compound & method & unit cell volume [Å³] \\
\hline
CoMnSi (orthorhombic Pnma, Pnma, Z = 4, 300 K, neutron powder diffraction) & experiment & 148.3 \\
HPbIO (Pnma, 16 atoms per cell, diffraction) & experiment & 345 \\
C10H11ClO2 (P-1, 48 atoms per cell, 296 K, diffraction) & experiment & 486 \\
MgCr2O4 (spinel, Fd-3m, Z = 8) & experiment & 577.8 \\
NdIO (P4/nmm, Z = 2) & experiment & 150.5 \\
ThTe (CsCl type, Pm-3m, Z = 1, X-ray diffraction) & experiment & 56.09 \\
Cs2PtBr6 (Fm-3m, 36 atoms per cell, powder) & experiment & 1215 \\
Mg (cph, P63/mmc, 2 atoms per cell) & experiment & 46.49 \\
NdTa7O19 (P-6c2, 54 atoms per cell, 293 K, powder XRD) & experiment & 668.5 \\
H8SN2O4 (Pna21, Z = 4, 180 K, diffraction) & experiment & 496.2 \\
Ca2PbO4 (Pbam, Z = 2) & experiment & 192.3 \\
TeO2 (P41212, Z = 4, diffraction) & experiment & 176.4 \\